DFT results

| Formula | Symmetry | System | Functional | Remark | Result | observed |
|---|---|---|---|---|---|---|
| Mn2NiIn3 | #123 | - | MS-B86bl | - | magnetic moment per atom 1.10 μB per atom | - |
| MnFe8 | #139 | - | r2SCAN meta-GGA | - | first-neighbor distance r(Fe–Fe) 2.42 Å; closest Mn–Fe contact distance 2.53 Å | - |
| Mg substituting for Ga or In at the In0.25Ga0.75As/GaAs(001) interface | - | 1.56×10¹⁴ per cm² | HSE06 hybrid DFT | - | interfacial segregation energy relative to bulk GaAs -0.24 eV; interfacial segregation energy relative to bulk In0.25Ga0.75As 0.05 eV; dopant energy in bulk In0.25Ga0.75As relative to bulk GaAs -0.29 eV | - |
| RuO2F2 | P41212 | - | r2SCAN meta-GGA | - | ε″ (interband, 3 eV) 7.6; ε″ (interband, 5 eV) 3.0 | - |
| Ti6Pt5Zn | C2/m | - | r2SCAN meta-GGA | - | ΔEf -0.87 eV per atom | - |
| NaLi2YSb2 | P-3m1 | - | r2SCAN shifted to the HSE06 gap | - | theoretical absorption onset relative to the band gap 0.99 eV; direct absorption edge (α = 10 μm⁻¹) 1.69 eV; direct-transition absorption coefficient α(589 nm) 25 per μm; limiting efficiency of a 0.5-micrometre-thick solar cell based on the direct absorption spectrum 3.4 % | - |
| CsLiTiBr6 | #149 | - | r2SCAN+rVV10 shifted to the HSE06 gap | - | ordinary refractive index at 589 nm 2.10; c-axis refractive index at 589 nm 2.02 | - |
| Dy2Sb5 | #11 | - | r2SCAN+rVV10 | - | Dy 5d PDOS per atom integrated over occupied states 2.2; dysprosium 5d band centre (filled states only, Fermi level at zero) -2.61 eV; Sb 5s PDOS per atom integrated over occupied states 1.6; antimony 5s band centre (filled states only, Fermi level at zero) -9.31 eV; Sb 5p PDOS per atom integrated over occupied states 3.4; antimony 5p band centre (filled states only, Fermi level at zero) -2.84 eV | - |
| LiAgNpO5 | #15 | - | r2SCAN meta-GGA | - | electron effective mass 3.70 mₑ | - |
| Rb2BaP2O7 | #155 | - | r2SCAN meta-GGA | - | ΔEf -2.65 eV per atom | - |
| MgTe | #36 | - | HSE06 hybrid DFT | - | cell parameter a 4.577 Å; lattice parameter b 7.926 Å; c lattice constant 7.446 Å; calculated density 3.735 g/cm³; average nearest-neighbor distance 2.798 Å; avg. distance from Te to its 4 NNs 2.799 Å | MgTe (β, wurtzite, P63mc): density 3.81 g/cm³ |
| Be2CdHgS4 | I-4 | - | DFT (PBEsol) | - | single-crystal elastic constant C13 61.36 GPa; single-crystal elastic constant C33 94.85 GPa; single-crystal elastic constant C44 44.47 GPa; νH 0.306; polycrystalline longitudinal sound velocity 4.909 km/s; transverse wave speed cT in a polycrystalline solid 2.597 km/s | - |
| Sr3RhCu | #11 | - | r2SCAN meta-GGA | metallic, and in good metals electrons carry most of the heat | bulk-to-shear modulus ratio 1.90; longitudinal wave velocity 3.02 km/s; transverse speed of sound 1.68 km/s; mean sound speed 1.87 km/s; θ_Debye 175 K; minimum lattice thermal conductivity 0.35 W/m·K | - |
| Ca4MgSn3 | #140 | - | r2SCAN meta-GGA | - | ε″ (interband, 3 eV) 15; ε″ (interband, 5 eV) 5.9 | - |
| ordered Mg0.75Hg0.25Se | #215 | - | r2SCAN meta-GGA | - | directional harmonic mean hole mass ⟨1/mh*⟩⁻¹ 0.427 mₑ; highest zone-center phonon frequency of the computed cell 298.6 cm-1; enthalpy of mixing ΔH_mix from the F-43m end members MgSe and HgSe 6.796 meV atom⁻¹ | - |
| V6RuGa | #200 | - | r2SCAN meta-GGA | - | wavelength of the dip in reflectivity 420 nm; dip reflectance 56 % | - |
| ZnTe | - | W_{i} migration, q = 0, unpaired electrons: 4 | RPA+ on r2SCAN's orbitals | The search reached its limit of time before it had tried every likely hop, so a lower path is likelier than usual; this method missed its lab check | migration energy for three-dimensional diffusion 0.75 eV | - |
| Y4Mg3Si2 | #10 | - | r2SCAN meta-GGA | - | ΔEf -0.42 eV per atom | - |
| La4Rh2Ir | #43 | - | r2SCAN meta-GGA | - | compression modulus 59 GPa | - |
| ordered Cd0.2Zn0.8S0.6Te0.4 | #160 | -0.75% biaxial strain in the (11-20) plane | Stillinger-Weber (force field) | - | volume per atom 24.0 Å^3/atom | - |
| Zr6CuSb2 | #189 | - | r2SCAN meta-GGA | - | plasma frequency 2.82 eV; rms electron group velocity at EF 2.92 ×10⁵ m/s; ρ·λ 18.7 ×10⁻¹⁶ Ω m²; ωp,min 1.75 eV; ωp,max 4.21 eV; ρλ product along the best axis 8.50 ×10⁻¹⁶ Ω m² | - |
| C6H5FN2 | #2 | - | r2SCAN+D3(BJ) | doubtful | directional harmonic mean hole mass ⟨1/mh*⟩⁻¹ 4.388 mₑ | - |
| NaVO2F2 | #4 | F-on-O antisite, site 2a at 0.41 0.51 0.86 | r2SCAN with HSE06 band edges | further charges may be stable; Its formation energy is below zero at every Fermi level, so either the crystal takes up this defect in bulk, or a competing phase that would limit it isn't listed | emission linewidth at 300 K for hole capture by the 0 charge state 0.72 eV | - |
| InTe | #12 | - | optB88-vdW | - | volume per atom 36.4 Å^3/atom | InTe (Fm-3m): volume 29.22 Å³/atom (diffraction) |